DFT (r2SCAN) run on TaCu (P-6m2) finished: calculated E_g = 0.00 eV
DFT (r2SCAN) run on Cs2AuBr (R3m), on the lattice of Cs2AuI finished: calculated E_g = 3.20 eV
hybrid DFT (HSE06) run on orthorhombic MnO5S (Pnma, no. 62) finished: calculated E_g = 1.96 eV
hybrid DFT (HSE06) run on monoclinic PaCa2Cs3O6 (C2/m, no. 12) finished: calculated E_g = 4.22 eV
hybrid DFT (HSE06) run on Li2PrGaS4 (I-42m) (remark: 4f levels left out) finished: calculated E_g = 3.03 eV
r2SCANh run on triclinic Ta7La7CaSeO32 (P1, no. 1) finished: calculated E_g = 4.23 eV
HSEsol run on MnAuAg (I4mm) finished: calculated E_g = 0.00 eV
HSE06+D3(BJ) run on monoclinic C4H2N2O4 (P21/c, no. 14), at 6 gigapascals finished: calculated E_g = 3.55 eV
DFT (PBEsol) run on cubic sodium sulfide finished: calculated E_g = 2.44 eV
DFT (r2SCAN) run on monoclinic Nb49Ge23 (Pm, no. 6) finished: calculated E_g = 0.00 eV
DFT (r2SCAN) run on tetragonal Zr3As (P42/n, no. 86) finished: calculated E_g = 0.00 eV
DFT (r2SCAN) run on CuAu2O4 (Cmmm) finished: calculated E_g = 0.46 eV
hybrid DFT (HSE06) run on NbF5 (Pnma) finished: calculated E_g = 7.11 eV
AM05 run on rhombohedral Sn2Mo15Se19 (R-3c, no. 167), -3% (0001) biaxial strain, out-of-plane dimension fixed finished: calculated E_g = 0.00 eV
hybrid DFT (HSE06) run on CaZrGeO5 (P-1) finished: calculated E_g = 5.67 eV
HISS run on TlHClBr (Cm), (010) surface, 10.0 Å film finished: calculated E_g = 4.81 eV
hybrid DFT (HSE06) run on orthorhombic ZrSi4C2Ge3 (Imm2, no. 44) finished: calculated E_g = 0.00 eV
HISS+SOC run on rhombohedral BeCs4P2 (R-3m, no. 166) finished: calculated E_g = 1.89 eV
rSCAN run on trigonal Hf2ZrSSe5 (P3m1, no. 156) finished: calculated E_g = 0.71 eV
DFT (PBEsol) run on rhombohedral Al2Ga2P3Sb (R3m, no. 160) finished: calculated E_g = 0.00 eV
hybrid DFT (HSE06) run on monoclinic BiRb2SbO4 (C2, no. 5) finished: calculated E_g = 3.01 eV
hybrid DFT (HSE06) run on orthorhombic AuNd4LiO8 (Cmmm, no. 65) (remark: 4f levels left out) finished: calculated E_g = 3.46 eV
DFT (r2SCAN) run on Li3PO4 (I-42m) finished: calculated E_g = 6.81 eV; vs measured: Li3PO4 (Pnma): optical gap 8.37 eV (single crystal, 78 K, optical absorption edge at K = 100 cm-1)
hybrid DFT (HSE06) run on orthorhombic calcium tantalum oxynitride (Pmc21, no. 26) finished: calculated E_g = 2.75 eV; vs measured: CaTaO2N (alloy, Pnma): band gap 2.48 eV (diffuse reflectance)
hybrid DFT (HSE06) run on KNaTiO3 (C2/c) finished: calculated E_g = 5.44 eV
hybrid DFT (HSE06) run on trigonal SbAsSe3 (P31, no. 144) finished: calculated E_g = 0.98 eV
r2SCAN+D3(BJ) run on hexagonal ordered Ge0.5Si0.5C (P-6m2, no. 187), at 1.5 gigapascals finished: calculated E_g = 1.65 eV
hybrid DFT (HSE06) run on hexagonal ZnIrNb (P-6m2, no. 187) finished: calculated E_g = 0.00 eV
DFT (r2SCAN) run on tetragonal PtRh3Ca2As4 (P-4m2, no. 115) finished: calculated E_g = 0.00 eV
rVV10 run on monoclinic phosphorus (P2/m, no. 10) (remark: doubtful: the gap is so narrow that the bands may be crossed or inverted) finished: calculated E_g = 0.09 eV; vs measured: P (black phosphorus, Cmce): band gap 0.31 eV (single crystal, literature experiment)
PBE0 run on tetragonal ordered Sn0.1Ge0.3Si0.6 (I-4m2, no. 119), -2% [110] uniaxial strain finished: calculated E_g = 1.31 eV
DFT (r2SCAN) run on monoclinic Ta3YN6 (C2/m, no. 12) finished: calculated E_g = 1.16 eV